DFT results

Calculations on trigonal GeSb4Se7 (P-3m1, trigonal) with vdW-DF-cx yield a formation energy of -0.26 eV per atom.
Calculations on Pt vacancy in Ta2FePtSn2 (I-42d) (in the growth that favours it most) with r2SCAN with HSE06 band edges (remark: further charges may be stable) yield a formation energy with the Fermi level at midgap of 2.62 eV.
When unstrained ZnS (wurtzite 2H, P63mc) is measured, a = 3.81, c = 6.24 Å and the density is 4.09 g/cm³ (X-ray density). Calculations on wurtzite zinc sulphide (P6_3mc, hexagonal) (-0.8% uniaxial strain along [11-20]) with r2SCAN yield a lattice parameter a of 3.806 angstrom, a c of 6.252 angstrom, a density of 4.149 g/cm^3, a mean nearest-neighbor separation of 2.330 angstrom, a minimum first-shell distance around Zn of 2.330 angstrom and a distance from zinc to the furthest atom in its first coordination sphere of 2.334 angstrom.
With r2SCAN with HSE06 band edges, we obtain for aluminum at the silicon position (Al(Si)) in orthorhombic Ba2Si5N8 (Pmn2_1, orthorhombic) (site 4b at 0.25 0.66 0.19) a zero-phonon line for electron capture in charge state 0 of 3.13 eV, a relaxation energy for electron capture in charge state 0 of 0.76 eV, an average phonon energy for electron capture in charge state 0 of 70 meV, a lower limit on the Huang–Rhys factor for electron capture by a center of charge 0 of 10.8, a classical barrier for nonradiative electron capture in the 0 charge state of 1.84 eV and an emission peak energy for radiative electron capture in charge state 0 of 2.36 eV.
Calculations on Ti3Rh12Sn (P4/mmm) with r2SCAN yield a R at λ = 450 nm of 68 %, a R at λ = 550 nm of 64 %, a R at λ = 633 nm of 66 % and a R at λ = 650 nm of 66 %.
With r2SCAN+rVV10, we obtain for rhombohedral InTl2Br3 (R-3c, rhombohedral) an EFG tensor eigenvalue Vzz for Tl of -2.80 ×10²¹ V/m², an asymmetry parameter η of the Tl EFG tensor of 0.00, an EFG tensor eigenvalue Vzz for In of -1.10 ×10²¹ V/m², an asymmetry parameter η of the In EFG tensor of 0.00, an absolute value of eQV_zz/h at the indium nucleus of 20.5 MHz and a highest-frequency In NQR line of 3.42 MHz.
With r2SCAN+rVV10, we obtain for Cd5ZnBr12 (C2/m) a m*_DOS,h of 9.8 m₀, an effective density of states in the valence band at 300 K of 7.7e+20 per cm³ and a valence-band separation Ev1 − Ev2 of 0.00 eV.
With r2SCAN, we obtain for tetragonal Au2Sc2Y (P4/mbm, tetragonal) a magnetisation μ0M of 0.063 T and a spin polarization ratio at the Fermi level of -3 %.
Calculations on monoclinic PdMgSr4 (C2/c, monoclinic) with r2SCAN yield a n(Pd 4d) per atom summed over filled states of 9.7 and a Pd 4d-band center vs. EF (occupied states) of -2.82 eV.
Calculations on hexagonal SnZnAg (P6_3mc, hexagonal) with LDA yield a DOS within ~0.2 eV of EF of 0.473 states/eV per atom.
With r2SCAN+SOC, we obtain for mobile electrons in monoclinic YGeF7 (P2_1, monoclinic) a peak thermoelectric power factor per relaxation time at 300 K of 3.6 ×10¹⁰ W/(m K² s), a peak thermoelectric power factor per relaxation time at 600 K of 8.9 ×10¹⁰ W/(m K² s) and a peak thermoelectric power factor per relaxation time at 900 K of 13 ×10¹⁰ W/(m K² s).
Calculations on MnCo3H4 (Pm-3m) with r2SCAN yield an unscreened Drude plasma energy of 4.58 eV, a ħω of the lowest plasmon of 21.97 eV, an opaque-surface solar absorptance α_sol of 44 %, a visible light transmittance of a 10 nm film of 17 % and an interband ε2 averaged over 800–2500 nm of 17.
Measurements on Cs2TeCl6 (Fm-3m) find an optical gap of 3.15 eV (powder, 300 K, UV-vis absorption). Calculations on vacancy-ordered double perovskite cesium hexachlorotellurate with HSE06 yield a computed bandgap energy of 3.55 eV.
Calculations on cubic In7Au (Fm-3m, cubic) with r2SCAN yield an EFG tensor eigenvalue Vzz for Au of 0.00 ×10²¹ V/m².
With r2SCAN+rVV10 with HSE06 band edges, we obtain for S on W's site in WSeS (P-3m1) (in the growth that favours it most) a formation energy with the Fermi level at midgap of 4.00 eV.
With HSE06+SOC, we obtain for mobile electrons in orthorhombic Sr2PN3 (Cmce, orthorhombic) a thermopower at 600 K for a doping level of 1e+18 cm⁻³ of -566 μV K⁻¹, a thermopower at 600 K for a doping level of 1e+19 cm⁻³ of -370 μV K⁻¹, a thermopower at 600 K for a doping level of 1e+20 cm⁻³ of -197 μV K⁻¹ and a thermopower at 600 K for a doping level of 1e+21 cm⁻³ of -72 μV K⁻¹.
Calculations on a-Al-Hf-O-N (cation ratio Al:Hf = 86:14, N/(N+O) = 0.26) with r2SCAN+rVV10 (remark: a learned potential made the glass) yield a density of 4.374 g/cm^3, a tensile modulus of 180.701 GPa, an avg. CN of cations of 4.606, a mean bond distance of 1.885 angstrom and a per-atom formation energy of -2.757 eV per atom.
Calculations on orthorhombic Bi3Ca6O (Cmc2_1, orthorhombic) with r2SCAN+rVV10 yield a mean Bader basin volume V_Bader of Ca of 17.5 Å3, a mean Bader basin volume V_Bader of Bi of 67.4 Å3 and a mean Bader basin volume V_Bader of O of 22.8 Å3.
With PET-OMAD-S (machine-learned potential), we obtain for orthorhombic WHfSi (Pnma, orthorhombic) a formation energy of -0.66 eV per atom.
Calculations on δ-Hf3Lu4O12 with r2SCAN yield a V/N of 12.5 Å3/atom.
Calculations on free holes in tetragonal Bi2Ba5OSe (P4/mmm, tetragonal) with HSE06+SOC yield a thermopower at 300 K for a doping level of 1e+18 cm⁻³ of 319 μV K⁻¹, a thermopower at 300 K for a doping level of 1e+19 cm⁻³ of 144 μV K⁻¹ and a thermopower at 300 K for a doping level of 1e+20 cm⁻³ of 27 μV K⁻¹.
Calculations on trigonal RhFeSbO6 (P-31c, trigonal) with r2SCAN+U yield a bare plasma frequency ωpl of 1.11 eV, an RMS Fermi velocity of 1.43 ×10⁵ m/s, a ρ·λ of 60.7 ×10⁻¹⁶ Ω m², an ωp,min of 0.77 eV, a ħω_p (max) of 1.25 eV and a figure of merit ρλ along the optimal transport axis of 50.1 ×10⁻¹⁶ Ω m².
Calculations on tetragonal AlAgCa6 (I4/mmm, tetragonal) with r2SCAN yield a formation energy of -0.12 eV per atom.
Calculations on tantalum at the titanium position (Ta(Ti)) in rhombohedral TiLi2TeO6 (R3, rhombohedral) (1 in 4) with TM (remark: doubtful: it includes the strain energy of another functional's geometry) yield a ΔE_sub of 0.87 eV.